Computed values

| Formula | Space group | System | lab value | Theory | Remark | Result |
|---|---|---|---|---|---|---|
| B2 HoRh(110)/cubic RuSi(110) interface | - | - | - | r2SCAN+rVV10 with HSE06 band edges | this method failed a lab check: a barrier's change between two metals on one substrate; 4f levels left out | n-type barrier height 0.447 eV; p-type barrier height 0.249 eV |
| ZnAl2Te4 | I-4 | - | - | derived from HSE06, and from the study of doping limits (r2SCAN+rVV10, against HSE06's band edges) | - | energy difference between the n-type and p-type doping limits 1.39 eV |
| Au3Ca4Ge | Pmm2 | - | - | r2SCAN meta-GGA | - | modulus of elasticity in shear 21.5 GPa; Young's modulus 56.6 GPa; Poisson's ratio 0.32; volumetric mass density 6.83 g cm⁻³; bulk modulus under hydrostatic loading 50.8 GPa; elastic anisotropy index Aᵁ 0.78 |
| monoclinic ZrO2 | P21/c | (Si_Zr + Ga_Zr) complex | - | PBE0 | the host may rearrange around Ga_Zr–Si_Zr(+1); the host may rearrange around Ga_Zr–Si_Zr(+2); a level of Ga_Zr–Si_Zr may be missing | charge-state transition level (+2/+1) referenced to the VBM 0.68 eV |
| PbZr2Y | Cmcm | - | - | r2SCAN meta-GGA | - | g(EF) 0.45 per eV per atom |
| Sc2Se3 | Pnma | - | - | SevenNet-0 (machine-learned potential) | - | wavenumber of the lowest-lying optical phonon at the Brillouin zone centre (negative if imaginary) 33.90 1/cm |
| ZnCuS2 | I-42d | - | - | r2SCAN meta-GGA | - | total magnetic moment per atom 0.00 μB per atom |
| K3Ge(OH)S3·H2O | P-1 | - | - | r2SCAN meta-GGA | - | C45 0.1 GPa; C46 0.4 GPa; C56 -2.2 GPa |
| PtPdNi6 | Fm-3m | double counting: fixed, bands: pbesol, kelvin: 600 | - | PBEsol+DMFT at 600 K with a fixed double counting | - | smaller of the magnetic-ion shares of the valence and conduction band edge states in DMFT, taken as 0 when no gap exists or a wide band sets it 0.00 % |
| Ni2CoFe2Mn | P4mm | - | - | DFT (PBEsol) | - | total magnetic moment per atom 1.11 μB per atom |
| 2H-WS2 | P63/mmc | W on S's site | - | r2SCAN+rVV10 with HSE06 band edges | - | charge-state transition level (+1/0) referenced to the VBM 0.81 eV; charge-state transition level (+1/0) under the CBM 0.85 eV |
| Ag2GeTe2S | Cmc21 | - | - | r2SCAN+rVV10 | - | average electron effective mass 0.12 m_e |
| GaN | - | (F_i + C_N) complex | - | r2SCAN meta-GGA | C_N–F_i(+1) can rearrange into a lower defect; the host may rearrange around C_N–F_i(+1); C_N–F_i can rearrange into a lower defect | charge-state transition level (+1/0) referenced to the VBM 0.33 eV |
| AlY2Se | Cmcm | - | - | r2SCAN meta-GGA | metallic, and in good metals electrons carry most of the heat | B/G ratio 1.61; speed of longitudinal sound waves 5.31 km/s; shear wave velocity 3.09 km/s; Debye sound velocity vD 3.43 km/s; ΘD 351 K; κ_min 0.76 W/m-K |
| Ba3SnNb2O9 | P-3m1 | - | - | r2SCAN meta-GGA | - | calculated lowest direct bandgap including spin-orbit interaction 1.34 eV |
| CsLaN4H8 | Cc | - | - | r2SCAN meta-GGA | - | average electron effective mass 0.50 m_e |
| MgCoNi | Amm2 | - | - | r2SCAN meta-GGA | - | mean Bader charge on magnesium atoms 1.58 e; mean Bader charge on cobalt atoms -0.66 e; mean Bader charge on nickel atoms -0.92 e |
| Cu7Pd2Ca3 | R-3m | - | - | r2SCAN meta-GGA | - | L* value 79; redness (a*) 3; CIELAB b* 4; CIELAB chroma 5 |
| CoP4O11 | P21/c | - | - | r2SCAN+U | without LO-TO splitting | ω_max(Γ) 1346 1/cm |
| TlKO2 | R-3m | Sn_Tl center, at the allowed chemical potentials that minimize its formation energy | - | r2SCAN with HSE06 band edges | further charges may be stable | E_form at the VBM (q = +1) -2.13 eV; E_form at the VBM (q = 0) -0.08 eV |
| PbNa5O5 | C2/m | - | - | r2SCAN meta-GGA | - | formation energy from the elements -1.34 eV atom⁻¹ |
| 2H-NbTe2 | P63/mmc | - | NbTe2 (C2/m): band gap 0 eV (a metal, no gap) | rVV10 | - | calculated energy gap 0.00 eV |
| SnZn2SiN4 | I-4 | - | - | r2SCAN meta-GGA | signs depend on the cell's orientation | second-order nonlinear coefficient d31 -4.92 pm/V; second-order nonlinear coefficient d14 -3.22 pm/V |
| Pu2PaK3Te6 | C2/m | - | - | r2SCAN+rVV10 | - | nearest-neighbour bond length d(Pa–Te) 3.12 Å; nearest-neighbour bond length d(Pu–Te) 3.19 Å; nearest-neighbour bond length d(K–Te) 3.48 Å |
| rock-salt InTe | - | - | - | SCAN | - | density of electronic states g(E) within roughly 0.2 eV on either side of the Fermi level 0.463 states/eV per atom; mean Fermi velocity ⟨vF⟩ 10.01 10⁵ m/s |
| NbRuGaO6 | P312 | - | - | r2SCAN meta-GGA | - | maximum local moment m_max 1.07 Bohr magnetons; magnetization 0.00 T |
| MoSi | Pm-3m | (211) surface | - | r2SCAN meta-GGA | - | E_surf 1.49 J/m² |
| FeSbO4 | I41md | ferromagnetic (001) planes stacked antiferromagnetically | - | HSE06 hybrid DFT | - | calculated smallest valence-to-conduction band gap at the same k-point 2.965 eV; maximum site-projected spin moment 4.223 Bohr magnetons |
| ZnNa4O3 | Cc | spin-restricted | - | r2SCAN+U | - | modulus of elasticity in shear 20.8 GPa; Young's modulus 55.1 GPa |
| Ga3Zn5La2 | Ibam | - | - | r2SCAN meta-GGA | - | ρλ product along the least favorable axis 20.1 ×10⁻¹⁶ Ω m² |
| Zr3Ni2RuGa3 | P-62m | - | - | r2SCAN meta-GGA | metallic, and in good metals electrons carry most of the heat | B/G ratio 2.07; speed of longitudinal sound waves 5.66 km/s; shear wave velocity 3.07 km/s; Debye sound velocity vD 3.42 km/s; ΘD 405 K; κ_min 1.0 W/m-K |
| PtSr8Si2O14 | C2 | - | - | r2SCAN meta-GGA | - | C11 175 GPa; C12 65.7 GPa; C13 64.6 GPa; C22 148 GPa; C23 56.3 GPa; C33 141 GPa |